Simulation summary

| Compound | Space group | System | expt. | Method | Remark | Result |
|---|---|---|---|---|---|---|
| AlB2-type ScB2 | P6/mmm | at 5 GPa | ScB2 (P6/mmm) at ambient pressure: a = 3.15, c = 3.52 Å (diffraction); ScB2 (hexagonal, P6/mmm) at ambient pressure: density = 3.67 g/cm³ | PBEsol | - | lattice constant a 3.106 Å; lattice constant c 3.454 Å; density 3.830 g/cm³; mean distance to the nearest neighbour 2.026 Å; shortest distance from B to its first shell of neighbours 1.793 Å; longest distance from B to its first shell of neighbours 1.793 Å |
| NaAgCdSe2 | P3m1 | gap: HSE06, wavelength: 589, thickness: 500 | - | r²SCAN with independent particles and HSE06's gap | - | electronic permittivity by independent particles 6.59 |
| CsIO2F2 | Pca21 | - | - | HSEsol | - | volume 20.3 Å³/atom |
| vulcanite CuTe | - | - | - | r²SCAN | - | width of the clear window above the lowest plasmon 0.00 eV; width of the hyperbolic range of photon energy 2.13 eV; chroma C* 23; lightness L* 67; redness a* 8; yellowness b* 22 |
| AgPdCrF6 | F-43m | - | - | r²SCAN+U | - | largest atomic moment 2.47 μB; magnetisation 0.44 T; lead of parallel spins over the best other order 24 meV per magnetic atom |
| CsY2CuS4 | Cmcm | - | - | r²SCAN | - | density 4.30 g/cm³; energy above competing phases -7 meV/atom; cohesive energy 4.98 eV/atom |
| MgNiH3 | Pm-3m | at: R | - | r²SCAN, harmonic | - | lowest optical phonon at Γ (negative if imaginary) by r2SCAN 152 cm⁻¹; highest phonon at Γ without the LO shift by r2SCAN 1435 cm⁻¹; lowest phonon among the waves that double the cell (negative if imaginary) by r2SCAN -200 cm⁻¹; most imaginary phonon (negative, or 0 if there is none) by r2SCAN -200 cm⁻¹; top of the phonon spectrum by r2SCAN 1789 cm⁻¹; frequency of the octahedra's tilt (negative if imaginary) by r2SCAN -200 cm⁻¹ |
| Pb2TiSnO6 | Pmm2 | +1.8% shear strain between [010] and [001] | - | PBEsol | doubtful | hole mass (harmonic mean over directions) 0.608 m_e |
| ordered Ga0.75Al0.25N | Pm | - | - | PBE | - | lattice constant a 5.195 Å; lattice constant b 3.196 Å; lattice constant c 5.533 Å |
| ZnBe2N2 | R-3m | - | - | r²SCAN | - | mass of the electrons' large polaron 0.459 mₑ; mass of the holes' large polaron 1.442 mₑ; Fröhlich coupling α of the electrons 0.69; binding of the electrons' large polaron 51.9 meV; Fröhlich coupling α of the holes 1.07; binding of the holes' large polaron 82.6 meV |
| NiMn2F6 | C2/c | - | - | r²SCAN+U | - | largest atomic moment 4.18 μB; magnetisation 0.00 T; lead of parallel spins over the best other order -18 meV per magnetic atom |
| MoTiN2 | P-6m2 | - | - | r²SCAN | - | lowest optical phonon at the zone centre (negative if imaginary) 162.6 cm⁻¹; resistivity from phonons at 300 K (in the basal plane) 84.76 μΩ cm; resistivity from phonons at 300 K (along c) 131.4 μΩ cm; electron-phonon coupling constant λ 1.168; electrons' mean free path at 300 K 1.518 nm |
| γ-TiAl | P4/mmm | -2.4% uniaxial strain along [110], other dimensions held | - | LDA | - | density of states within about 0.2 eV of the Fermi level 0.896 states/eV per atom; mean Fermi velocity 3.758 10⁵ m/s; Drude plasma energy (mean over directions) 5.168 eV; resistivity times mean free path, ρλ (mean over directions) 8.099 10⁻¹⁶ Ω m²; energy relative to the unstrained cell 4.824 meV/atom; uniaxial stress, positive in tension -4.222 GPa |
| Ag3VO4 | C2/c | - | - | HSE06 | - | calculated least direct gap 2.46 eV |
| TlGaF4 | P4/mbm | - | - | r²SCAN | - | density 6.59 g/cm³; energy above competing phases 9 meV/atom; cohesive energy 4.03 eV/atom |
| ThCuTl | P63mc | - | - | isotropic Eliashberg theory in PBEsol | - | superconducting temperature by isotropic Eliashberg theory 0.0 K |
| L12 Pd3Au | - | - | - | PBEsol | - | bulk modulus 198 GPa |
| Rb2SnTe5 | I4/mcm | - | Rb2SnTe5 (tetragonal): density = 5.31 g/cm³ (X-ray density) | r²SCAN+rVV10 | - | density 5.28 g/cm³; energy above competing phases -25 meV/atom; cohesive energy 2.87 eV/atom |
| CaAgCuO4 | C2/c | - | - | r²SCAN | - | energy of formation -1.30 eV/atom |
| YBiTe3 | R3m | - | - | r²SCAN | - | net moment 0.00 μB/atom |
| SrSiF6 | Fm-3m | - | - | r²SCAN | - | energy of formation -3.77 eV/atom |
| YTaO3(TeO3) | P21/m | - | - | PBE | - | net moment 0.00 μB/atom |
| YMgCu4 | F-43m | - | - | r²SCAN | - | density 6.62 g/cm³; energy above competing phases -33 meV/atom; cohesive energy 3.79 eV/atom; states at Fermi level 0.39 per eV per atom |
| LiAlSb | P-3m1 | - | - | HSE06 | - | calculated least direct gap 1.20 eV |